Calculated properties

[r²SCAN+rVV10] GeTe (110) (Fm-3m) on top of YAlO₃ (100) (Pnma): work of separation W_sep = 0.570 J/m², shortest distance across the interface = 2.00 Å, interfacial dipole energy = 0.983 eV
[r²SCAN+U+rVV10] PdMnBr₆ (space group #12): calculated E_g (direct) = 0.35 eV
[r2SCAN] Mg₂Ba₃As₄ (space group #12): a = 17.21 Å, unit cell dimension b = 4.588 Å, unit-cell edge length c = 7.330 Å
[PET-MAD-S 1.6 (machine-learned potential)] Bi₂In₈AsP₃ (space group #6): K_0 = 50 GPa
[DD-r²SCANH] H₄Hg₂P₂BrCl (space group #25): calculated minimum direct energy gap = 4.371 eV
[HSE06] MnSe2 (space group R-3m): calculated bandgap E_g for a single spin orientation = 1.47 eV
[r2SCAN] LiMoO₆As (space group #33): energy above hull (E_hull) = 18 meV per atom, cohesive energy E_c = 4.87 eV/atom, theoretical density = 4.43 g cm⁻³ [lab value: density 4.43 g/cm³ (X-ray density)]
[r2SCAN] AgCu₂ (space group #194): E_f = 0.20 eV/atom
[r2SCAN] Mg3Ag3Zn2 (space group Immm): ⟨q_Bader⟩(Mg) = 1.56 e, ⟨q_Bader⟩(Ag) = -1.37 e, ⟨q_Bader⟩(Zn) = -0.29 e
[WC] CuPtCo2O4 (space group P2/m), 1 + 1 superlattice: N(E) within ~0.4 eV of E_F = 0.427 states/eV per atom
[r²SCAN with HSE06 band edges] tritin tetroxide (Sn₃O₄) (space group #135) (remark: only lower bounds): p-type limit of E_F − E_V = -0.08 eV, n-type pinning energy below the conduction band minimum = 0.09 eV
[r2SCAN] Y₃NTe₃ (space group #14): calculated VBM–CBM gap = 1.51 eV
[HSE06] ordered Ga₀.₇₅Al₀.₂₅N (space group #6), Hᵢ defect: trap level E_t − E_v (1+/1−) = 2.94 eV, trap depth E_c − E_t (1+/1−) = 0.77 eV
[r2SCAN] Ta4Mo (space group I4/m): distance between the nearest tantalum and molybdenum atoms = 2.77 Å
[r2SCAN] Ga₂Fe₂ScC (space group #123): average iron spin moment with its induced spin polarisation included = 1.99 Bohr magnetons
[r²SCAN+U] CrAl₂La₃O₉ (space group #164): average chromium spin moment with its induced spin polarisation included = 3 Bohr magnetons
[HSE06+D3] lead(IV) sulfide (PbS₂) (space group #137): magnetic moment per atom = 0.00 μB/atom
[r2SCAN] In₅Th₃ (space group #63): elastic constant C11 = 127 GPa, elastic constant C12 = 53.2 GPa, elastic constant C13 = 50.6 GPa, elastic constant C22 = 127 GPa, elastic constant C23 = 54.3 GPa, elastic constant C33 = 132 GPa
[r²SCAN+rVV10] PtRhSr₆ (space group #38): N(E_F) = 0.60 per eV per atom
[r2SCAN] ScIrPdIn (space group F-43m): mean atomic volume = 17.0 Å³/atom
[r2SCAN] IrPtO₄ (space group #65): average iridium spin moment with its induced spin polarisation included = 0.99 Bohr magnetons
[HSE06] InGaCaS₄ (space group #125): calculated VBM–CBM gap = 3.13 eV
[r2SCAN] Al₃Gd (space group #166): mean atomic volume = 19.6 Å³/atom
[r2SCAN] BaCaMg2 (space group P4/mmm): real part of the relative permittivity at 633 nm = -4.4, absorptive part ε_2 of the complex permittivity for 633 nm light = 12
[r2SCAN] Pd₂Rb₃O₆ (space group #148): distance between the nearest palladium and oxygen atoms = 2.00 Å, distance between the nearest rubidium and oxygen atoms = 2.78 Å
[r²SCAN+U] CsVS₂O₈ (space group #147): average frequency weighted by the Cs partial VDOS = 59 cm⁻¹, average frequency weighted by the V partial VDOS = 294 cm⁻¹, average frequency weighted by the S partial VDOS = 682 cm⁻¹, average frequency weighted by the O partial VDOS = 511 cm⁻¹
[r²SCAN shifted to the HSE06 gap] SrTeO4 (space group P2/c): direct optical absorption onset E_onset at 1 μm⁻¹ = 4.30 eV, calculated absorption onset relative to the band gap = 0.56 eV, direct optical absorption onset E_onset at 10 μm⁻¹ = 4.80 eV, linear absorption coefficient (direct transitions, 589 nm) = 0.00 per μm, ideal solar cell efficiency η (thickness L = 0.5 μm, direct absorption) = 0.0 %
[r2SCAN] Np₀.₂₆₇Sc₀.₇₃₃N (space group #225), randomly substituted solid solution: ΔH_mix = 54.4 meV per atom, Ω (regular solution model) = 0.556 eV per shared site, total spin moment per atom = 0.44 μB/atom, theoretical density = 7.36 g cm⁻³, relative excess volume V^E/V_Vegard = 0.6 %
[rev-vdW-DF2] lead selenide (PbSe) (space group #186): mean atomic volume = 32.0 Å³/atom [lab value: PbSe (Fm-3m): volume 28.67 Å³/atom (298 K, diffraction)]
[PBEsol] Zn₃CdMg₃O₇ (space group #160), +2.4% biaxial strain in the (0001) plane: mean atomic volume = 12.8 Å³/atom
[r2SCAN] Pt₆Pd₆La (space group #71): unscreened Drude plasma frequency ħω_p = 3.72 eV, smallest principal value of unscreened ħω_p = 3.36 eV, lowest plasmon frequency = 23.16 eV, plasmonic quality factor −ε_1/ε_2 at 633 nm = 0.47, solar absorptance of an opaque sample = 31 %, visible transmittance T_vis at a film thickness of 10 nm = 23 %
[r²SCAN shifted to the HSE06 gap] Sr2Sn (space group Pnma): index of refraction along a at a wavelength of 589 nm = 4.10, n_b(589 nm) = 3.60, refractive index along the c axis at 589 nm = 4.43